Within r2SCAN+rVV10, a (001)-oriented orthorhombic Au₂Cs surface (Immm, orthorhombic) is found to have a surface energy of 0.39 J/m2.
Within r2SCAN+rVV10, monoclinic MnSb₄Se₇ (Cm, monoclinic) is found to have a layer thickness between outermost nuclei of 10.18 Å, a layer spacing in the crystal of 12.15 Å and a shortest contact between layers of 3.24 Å.
monoclinic C₃H₈NNaO₆S (P2₁/c, monoclinic) was studied in r2SCAN+rVV10, where its mean Bader basin volume (Na) equals 8.3 Å³, its mean Bader basin volume (C) equals 6.8 Å³, its mean Bader basin volume (O) equals 17.5 Å³, its mean Bader basin volume (N) equals 12.7 Å³, its mean Bader basin volume (H) equals 3.5 Å³ and its mean Bader basin volume (S) equals 5.0 Å³.
spinel In₂MgO₄ (Fd3̄m, cubic) was studied in DFT-r2SCAN, where its electron density of states mass equals 0.28 m_e, its effective density of conduction states at 300 K equals 3.7e+18 per cm³, its distance to the next conduction band equals 3.68 eV, its hole mass equals 3.6 m_e, its hole density of states mass equals 9.1 m_e and its effective density of valence states at 300 K equals 6.9e+20 per cm³.
monoclinic Ag₃Pt₅ (Cm, monoclinic) was studied in MGGAC, where its density of states within about 0.4 eV of the Fermi level equals 0.693 states/eV per atom.
Si_Cu in orthorhombic Cu₂S₃Si (Cmc2₁, orthorhombic) was studied in r2SCAN with HSE06 band edges (remark: further charges may be stable), where its zero phonon line (hole capture at charge -1) equals 1.55 eV, its relaxation energy (hole capture at charge -1) equals 0.68 eV, its mean phonon energy (hole capture at charge -1) equals 21 meV, its classical barrier to nonradiative capture (hole capture at charge -1) equals 0.28 eV, its emission peak if radiative (hole capture at charge -1) equals 0.87 eV and its emission width at 300 K (hole capture at charge -1) equals 0.45 eV.
hexagonal CuIn₃Zr₅ (P6̄2m, hexagonal) was studied in DFT-r2SCAN, where its electrons per atom (filled shells, Zr 4d) equals 3.0, its band centre from the Fermi level (filled shells, Zr 4d) equals -1.37 eV, its electrons per atom (filled shells, Cu 3d) equals 9.6, its band centre from the Fermi level (filled shells, Cu 3d) equals -3.23 eV, its electrons per atom (filled shells, In 5s) equals 1.2 and its band centre from the Fermi level (filled shells, In 5s) equals -5.70 eV.
Within a hybrid's calculation of manganese's light (HSE06 ΔSCF on r2SCAN+U's structure, scaled to measurement), RbCdBr3 (Pnma) is found to have an energy of Mn²⁺'s emission of 1.989 eV.
Within rev-vdW-DF2, B_C (site 2 of 7) in monoclinic C₇GeSi₆Sn₂ (Cm, monoclinic) (1 out of 14) is found to have a density of states within about 0.4 eV of the Fermi level of 0.029 states/eV per atom.
The 155Gd Mössbauer spectrum of RaGdB12 (P4/mmm) was studied in DFT-r2SCAN, where its isomer shift against a source in SmPd3 (Gd) equals 0.87 mm/s, its quadrupole coupling (Gd) equals -0.28 mm/s, its field gradient Vzz (Gd) equals -0.64 ×10²¹ V/m² and its field gradient's asymmetry (Gd) equals 0.88.
cadmoindite (CdIn₂S₄) (at 600 kelvin) was studied in DFT-r2SCAN, where its frequency below which heat is carried in 100 nm grains (50%) equals 43 cm-1 and its frequency below which heat is carried in 100 nm grains (90%) equals 128 cm-1.
Within DFT-r2SCAN, hexagonal Sn₃Y₅ (P6₃/mcm, hexagonal) is found to have a lattice constant a of 8.956 Å and a lattice constant c of 6.595 Å. Experimentally, it has a = 8.902, c = 6.536 Å (hexagonal, hP16).
Within DFT-r2SCAN, Zr8C4O3 (C2/m) is found to have an electrons per atom (filled shells, Zr 4d) of 2.8, a band centre from the Fermi level (filled shells, Zr 4d) of -3.53 eV, an electrons per atom (filled shells, C 2p) of 3.3, a band centre from the Fermi level (filled shells, C 2p) of -3.73 eV, an electrons per atom (filled shells, O 2p) of 4.9 and a band centre from the Fermi level (filled shells, O 2p) of -7.02 eV.
Within r2SCAN+rVV10, monoclinic C₁₀H₂₂Cl₄N₂Pt (P2₁/c, monoclinic) is found to have an energy above hull of 72 meV/atom, a cohesive energy of 4.15 eV/atom, a density of 2.34 g/cm³ and a formation energy with spin-orbit coupling of -0.315 eV/atom.
orthorhombic HoPtSi (Pnma, orthorhombic) was studied in DFT-r2SCAN, where its electron phonon coupling lambda equals 0.50, its three lowest branches share of lambda equals 18 %, its superconducting temperature without 4f moments equals 0.96 K, its superconducting temperature anisotropic without 4f moments equals 1.1 K, its superconducting temperature by McMillan's formula without 4f moments equals 1.1 K and its superconducting temperature by Allen and Dynes formula without 4f moments equals 1.1 K.
tetragonal Al₂CoMnRh₂Ti₂ (P4̄m2, tetragonal) was studied in DFT-r2SCAN, where its magnetic moment equals 0.20 μB/atom.
Within DFT-r2SCAN, a V₃Ir/Cd₂SeTe(110) Schottky contact is found to have an interface energy of 1.51 J/m².
Cd2Zn2S3Te (R3m) (-3% biaxial strain in the (0001) plane) was studied in HISS+SOC, where its calculated band gap equals 0.27 eV.
Sn3Bi8 (P-1) was studied in r2SCAN+rVV10, where its plasma frequency equals 6.14 eV, its rms Fermi velocity equals 9.93 ×10⁵ m/s, its resistivity times mean free path equals 14.0 ×10⁻¹⁶ Ω m², its lowest plasma frequency equals 5.49 eV, its highest plasma frequency equals 6.80 eV and its resistivity times mean free path along best axis equals 11.9 ×10⁻¹⁶ Ω m².
Within DFT-r2SCAN, tetragonal NaCmTiO₄ (P4/nmm, tetragonal) is found to have a field gradient Vzz (Na) of -0.40 ×10²¹ V/m², a field gradient's asymmetry (Na) of 0.00, a quadrupole coupling size (Na) of 1.00 MHz, a highest NQR line (Na) of 0.500 MHz, a field gradient Vzz (Ti) of 2.34 ×10²¹ V/m² and a field gradient's asymmetry (Ti) of 0.00.
double perovskite La₂NaO₆Ta was studied in r2SCAN+rVV10, where its formation energy equals -3.42 eV/atom.
CaGeO3 wollastonite (P-1) was studied in MACE-MPA-0 (machine-learned potential), where its formation energy equals -2.49 eV/atom. In experiments on it, the formation enthalpy is -1285.3 kJ/mol (triclinic, 298 K).
Within DFT-r2SCAN, orthorhombic AuSnY₂ (Amm2, orthorhombic) is found to have a unscreened plasma energy of free electrons of 2.84 eV, a least unscreened plasma energy over polarisations of 1.91 eV, a lowest plasmon of 12.91 eV, a sunlight absorbed by an opaque piece of 50 %, a daylight through a 10 nm film of 29 % and a width of hyperbolic range of 0.08 eV.
Within DFT-r2SCAN, K5WO6 (C2/m) is found to have a states at Fermi level with spin-orbit coupling of 0.66 per eV per atom and a cohesive energy with spin-orbit coupling of 4.28 eV/atom.
cubic Ni₅Ta (F4̄3m, cubic) (uniaxial strain ε = -2.4% along [111]) was studied in EAM (force field), where its lowest optical phonon at the zone centre (negative if imaginary) equals -31.94 cm⁻¹.
Within DFT-HSE06, CoO2 (C2/m) is found to have a calculated layer band gap of 2.50 eV.
trigonal GeLiSbSe₃ (P3m1, trigonal) was studied in DFT-HSE06, where its calculated band gap equals 1.03 eV.
Within DFT-r2SCAN, rhombohedral La₄Mg₃Sn (R3̄m, rhombohedral) is found to have a width of hyperbolic range of 0.00 eV and a mean interband ε2 from 800 to 2500 nm of 33.
Within DFT-HSE06, cubic HfK₂O₆Po (Fm3̄m, cubic) is found to have a calculated widest gap near the Fermi level of 2.578 eV and a calculated gap between filled and empty levels of 2.170 eV.
a (101̄1)-oriented trigonal Al₂Co₃Mn surface (P3̄m1, trigonal) (half a plane of Mn₂Al termination above 3 Co) was studied in DFT-r2SCAN, where its tensile surface stress averaged over directions equals 0.3 N/m.
monoclinic BiNO₅Sr (Cm, monoclinic) was studied in DFT-r2SCAN, where its electron density of states mass equals 4.0 m_e, its effective density of conduction states at 300 K equals 2e+20 per cm³, its distance to the next conduction band equals 0.14 eV, its hole mass equals 2.3 m_e, its hole density of states mass equals 2.3 m_e and its effective density of valence states at 300 K equals 8.8e+19 per cm³.
rhombohedral ordered Ga₀.₄Al₀.₆P₀.₆As₀.₄ (R3m, rhombohedral) was studied in HSEsol, where its calculated band gap equals 1.81 eV.